Computed values

Crystal; Symmetry; System; Method; Remark; Result; measured
Cu5PtNi2; I4/mmm; -; SevenNet-l3i5 (machine-learned potential); -; "C44 84.27 GPa; polycrystalline Poisson's ratio ν (Hill average) 0.354; speed of sound (longitudinal, polycrystalline) 4.730 km/s; transverse wave speed cT in a polycrystalline solid 2.250 km/s; Debye temperature from elastic constants 328.8 K"; -
C5H9N2O8Tb; C2221, orthorhombic; -; r2SCAN+rVV10 shifted to the HSE06 gap; 4f levels left out; "E_onset (direct absorption, α = 1/μm) 6.44 eV; calculated absorption onset relative to the band gap 0.07 eV; E_onset (direct absorption, α = 10/μm) 6.77 eV; 589 nm absorption coefficient due to k-conserving transitions 0.00 per μm; ideal solar cell efficiency for a 0.5 μm thick absorber with direct absorption only 0.0 %"; -
alpha-Al2O3; -; complex formed by the O vacancy and a substitutional Hf impurity at the Al site; HSE06; -; "Eb for EF at the VBM (positive if bound) -1.10 eV; Eb for EF at midgap (positive if bound) 0.53 eV; Eb for neutral pair from neutral constituents (positive if bound) 1.85 eV"; -
BiF3; Cmcm, orthorhombic; -; r2SCAN+D3(BJ); doubtful: two programs disagree under rVV10; V/N 13.4 Å3/atom; BiF3 (Fm-3m): volume = 12.10 Å³/atom (295 K, diffraction)
Mg3Ga12Sn; P4/mmm, tetragonal; -; r²SCAN; -; "Re εr at 633 nm wavelength -51; imaginary permittivity ε″ at 633 nm 22"; -
ordered Zr2Sn0.5Si0.5; P4/mcc, tetragonal; -; r²SCAN; -; "interband part of Im ε(ω) at a photon energy of 0.5 eV 45; interband part of Im ε(ω) at a photon energy of 0.75 eV 39; interband part of Im ε(ω) at a photon energy of 1 eV 35; interband part of Im ε(ω) at a photon energy of 1.25 eV 26; interband part of Im ε(ω) at a photon energy of 1.5 eV 22; interband part of Im ε(ω) at a photon energy of 2 eV 18"; -
NpTaO5; C2/c; -; r2SCAN+U; -; "formation energy relative to the convex hull 20 meV per atom; density 8.47 g/cm³"; -
MgBeS2; I-42d, tetragonal; holes in the valence band; HSE06 with spin–orbit coupling; -; "Seebeck coefficient (1e+18 cm⁻³ doping, 900 K) 774 μV K⁻¹; Seebeck coefficient (1e+19 cm⁻³ doping, 900 K) 576 μV K⁻¹; Seebeck coefficient (1e+20 cm⁻³ doping, 900 K) 379 μV K⁻¹; Seebeck coefficient (1e+21 cm⁻³ doping, 900 K) 193 μV K⁻¹"; -
AuTa2F12; P-1, triclinic; -; r2SCAN+rVV10; -; "single-crystal elastic constant C11 29.6 GPa; single-crystal elastic constant C12 7.9 GPa; single-crystal elastic constant C13 15.1 GPa; single-crystal elastic constant C22 38.9 GPa; single-crystal elastic constant C23 15.8 GPa; single-crystal elastic constant C33 34.0 GPa"; -
SrMg11Ni; C2/m; -; r²SCAN; -; single-crystal elastic constant C46 1.5 GPa; -
rhombohedral As2Te3; -; substitutional Mn impurity at the As site, 1 in 14; HSE06; -; "calculated largest energy gap near the Fermi level 0.580 eV; calculated HOMO-LUMO energy gap ΔEHL 0.000 eV; total spin magnetic moment of the cell 4 Bohr magnetons; maximum local spin moment 4.413 Bohr magnetons"; undoped As2Te3 (amorphous): optical gap = 0.83 eV (298 K, from (αħω)^1/2 extrapolation)
Hf3Cu; P4/mmm, tetragonal; -; MS-B86bl; -; "electronic density of states near the Fermi level (within about 0.2 eV) 0.833 states/eV per atom; average band velocity magnitude at EF 2.890 10⁵ m/s"; -